Simulation summary

crystal & symmetry & system & theory & remark & result & measured \\
\hline
tetragonal Cl3 Cu1 Rb1 & I4/mcm, tetragonal & (100) surface, t$_{film}$ = 14.1 Å & DFT-PBEsol & doubtful: the k-mesh, or the interpolation on it, may be too coarse & average DOS within approximately ±0.2 eV of the Fermi level 0.133 states/eV per atom & - \\
Ca3Ge2P4 & P21/c & C on P's site, site 4e at 0.04 0.69 0.22, in the growth that favours it most & r2SCAN with HSE06 band edges & further charges may be stable & formation energy (E$_F$ = E$_g$/2) 2.24 eV & - \\
scheelite-type ScVO4 & I41/a & - & DFT-r2SCAN & - & modulus of rigidity 52 GPa; Young's modulus E 142 GPa & - \\
monoclinic Ca2 O6 Rh1 Zr1 & P2$_1$/c, monoclinic & temp. 600 K & DFT-r2SCAN & - & wavenumber below which vibrational modes carry 50% of the heat current 74 cm-1; wavenumber below which vibrational modes carry 90% of the heat current 201 cm-1 & - \\
monoclinic Ca1 Mg1 Zn11 & C2/m, monoclinic & - & DFT-r2SCAN & - & CIE 1976 lightness 90; CIELAB a* -1; yellowness (b*) 1; C* 1 & - \\
rhombohedral S2 Sc3 & R$\bar{3}$m, rhombohedral & - & r2SCAN+rVV10 & - & bandwidth of hyperbolic dispersion 0.00 eV; chroma 19; color coordinate L* 76; a* (redness/greenness) 3; b* 19; lowest principal plasma energy 2.61 eV & - \\
monoclinic O9 P2 Sr2 Ti1 & Cc, monoclinic & Nb replacing Ti (Nb$_\text{Ti}$) & r2SCAN with HSE06 band edges & further charges may be stable & E(+1/0) - E$_{VBM}$ 3.63 eV & - \\
ZnBeS2 & R3m & - & DFT-r2SCAN & - & Zn-projected mean phonon frequency 164 cm-1; Be-projected mean phonon frequency 446 cm-1; S-projected mean phonon frequency 287 cm-1 & - \\
orthorhombic F1 I3 & Cmc2$_1$, orthorhombic & - & sX-LDA & - & theoretical min. direct gap 1.973 eV; directional harmonic mean hole mass ⟨1/m$_h$*⟩⁻¹ 1.422 m_0 & - \\
C8H8Br4 & P21/c & +1.5% biaxial strain in the (001) plane & r2SCAN+D3(BJ) & - & mean atomic volume 13 Å^3/atom & unstrained C8H8Br4 (P21/c): volume 13.40 Å³/atom (173 K, diffraction) \\
Ba2V3O9 & P21 & -1% biaxial strain in the (001) plane & HSE12 & - & theoretical bandgap 3.6 eV & - \\
hexagonal Ba1 O3 Tc1 & P6$_3$mc, hexagonal & - & DFT-r2SCAN & - & site magnetic moment (max.) 1.45 μB; spontaneous magnetization 0.00 T & - \\
Mg2InNbN4 & Pmn21 & - & DFT-r2SCAN & - & max. longitudinal piezo coefficient e 1.30 C/m2; largest longitudinal piezoelectric modulus d 12.5 pC/N; maximum shear piezoelectric response d$_{shear}$ 14.4 pC/N; magnitude of d$_h$ 2.6 pC/N; longitudinal g$_{max}$ 96.5 mV m/N; largest squared electromechanical coupling coefficient for thickness vibration 7.9 % & - \\
rhombohedral Mg1 O6 Sc2 Si1 & R3, rhombohedral & - & HISS & - & theoretical bandgap 7.6 eV & - \\
BaCu2V2O8 & I-42d & - & r2SCAN+U & - & theoretical bandgap 2.1 eV & - \\
trigonal Ga2 Ru3 Sc1 & P$\bar{3}$m1, trigonal & - & DFT-r2SCAN & - & ρλ product along the least favorable axis 18.4 ×10⁻¹⁶ Ω m² & - \\
fingerite (Cu$_{11}$V$_6$O$_{26}$) & - & - & Boltzmann equation in r2SCAN+U & without scattering by spins & lattice thermal conductivity anisotropy κ$_{max}$/κ$_{min}$ at 300 K (r2SCAN+U, BTE) 1.71; κ$_{lat}$ along the lowest-conductivity axis (T = 300 K, BTE, r²SCAN+U) 1.42 W/m·K; average lattice thermal conductivity at 300 K from the Boltzmann transport equation with r2SCAN+U 1.94 W/m·K; mean phonon thermal conductivity κ$_{ph}$ at 300 K and 50 nm grain size calculated using r2SCAN with a Hubbard U correction 1.5 W/m·K & - \\
orthorhombic Ag4 Al1 Ca1 & Cmmm, orthorhombic & - & DFT-r2SCAN & - & avg. Bader charge (Ca) 1.45 e; avg. Bader charge (Ag) -0.62 e; avg. Bader charge (Al) 1.03 e & - \\
rhombohedral Cl6 K1 Sb1 Tl2 & R3, rhombohedral & - & r2SCAN+rVV10 & - & minimum Sb–Cl interatomic distance 2.59 Å; minimum K–Cl interatomic distance 3.00 Å; minimum Tl–Cl interatomic distance 3.17 Å & - \\
Ba3SrIrO6 & R-3c & (10-11) surface, ending in half a plane of Ba over O & DFT-r2SCAN & The ionisation energy lies outside the usual range, so it may be wrong & average surface formation energy 1.13 J/m²; average tensile surface stress (τ$_{11}$ + τ$_{22}$)/2 -0.1 N/m & - \\
orthorhombic Mg1 O4 Zn3 & Pmn2$_1$, orthorhombic & temp. 600 K & DFT-r2SCAN & - & wavenumber below which vibrational modes carry 50% of the heat current 68 cm-1; wavenumber below which vibrational modes carry 90% of the heat current 133 cm-1 & - \\
rhombohedral Ca1 Ga1 Ni2 & R$\bar{3}$m, rhombohedral & - & DFT-r2SCAN & - & ρ(300 K) 13 μΩ cm & - \\
tetragonal Au2 Mg1 Pt1 & I$\bar{4}$m2, tetragonal & - & DFT-r2SCAN & - & avg. Bader charge (Mg) 1.66 e; avg. Bader charge (Pt) -0.70 e; avg. Bader charge (Au) -0.48 e & - \\
K2NiF4-type Ca$_2$SiO$_4$ & - & interstitial O (O$_\text{i}$) & DD-RSH-CAM & - & E(+1/0) - E$_{VBM}$ 1.10 eV; E$_{CBM}$ - E(+1/0) 6.82 eV; E(0/-1) - E$_{VBM}$ 4.40 eV; E$_{CBM}$ - E(0/-1) 3.52 eV; E(-1/-2) - E$_{VBM}$ 4.42 eV; E$_{CBM}$ - E(-1/-2) 3.50 eV & - \\
monoclinic Al2 Ga1 N3 & Cc, monoclinic & Mg replacing Ga (Mg$_\text{Ga}$) & DFT-HSE06 & further charges may be stable & E(0/-1) - E$_{VBM}$ 0.64 eV; E$_{CBM}$ - E(0/-1) 3.93 eV & - \\
trigonal Ge1 Mg4 O8 Si1 & P3m1, trigonal & - & DFT-PBEsol & - & lowest ω$_{opt}$(Γ) (< 0 if imaginary) 133.2 cm-1; mean electronic dielectric constant ε$_∞$ 3.051; mean phonon thermal conductivity κ$_{ph}$ at a temperature of 300 K 5.749 W/m·K; κ$_L$ (⊥ c, 300 K) 4.287 W/m·K; c-axis lattice thermal conductivity at 300 K 8.673 W/m·K; direction-averaged lattice contribution to the thermal conductivity at 300 K with every element isotopically pure 5.839 W/m·K & - \\
Al2(HPO3)3 & P63/m & at 600 K & DFT-r2SCAN & - & heat-carrier mean free path (median) 15 nm; thermal-conductivity-weighted median phonon group velocity 3.5 km s⁻¹; median phonon lifetime (heat-carrying modes) 3.8 ps & - \\
monoclinic Ba6 Bi2 N1 P1 & P2$_1$/c, monoclinic & - & r2SCAN+rVV10 & - & hull distance 60 meV/atom; cohesive energy per atom 3.77 eV atom⁻¹; calculated density 5.59 g/cm^3; energy of formation including the spin-orbit interaction -1.087 eV atom⁻¹ & - \\
Mn2AlGaGe2 & Imma & spins ferromagnetic & MVS & - & average DOS within approximately ±0.4 eV of the Fermi level 0.424 states/eV per atom; spin polarisation of the electronic states near the Fermi level -12.63 %; maximum local spin moment 2.979 μB & - \\
Cs3Ac3PuS8 & R-3m & - & r2SCAN+rVV10 & - & hull distance 43 meV/atom; cohesive energy per atom 4.90 eV atom⁻¹; calculated density 4.91 g/cm^3; energy of formation including the spin-orbit interaction -2.093 eV atom⁻¹ & - \\
orthorhombic Cl3 I3 Zr2 & Amm2, orthorhombic & - & r2SCAN+rVV10 & - & minimum Zr–Cl interatomic distance 2.56 Å; minimum Zr–I interatomic distance 2.87 Å & - \\
rhombohedral In6 Mo1 O12 & R$\bar{3}$, rhombohedral & vacancy on the In sublattice (V$_\text{In}$) & r2SCAN with HSE06 band edges & further charges may be stable & zero-phonon line (ZPL) for hole capture at q = +1 1.89 eV; reorganisation energy λ for hole capture by a centre of charge +1 1.11 eV; free-to-bound emission peak (radiative hole capture, initial q = +1) 0.78 eV; PL band width W(300 K) for hole capture by the +1 state 0.58 eV & - \\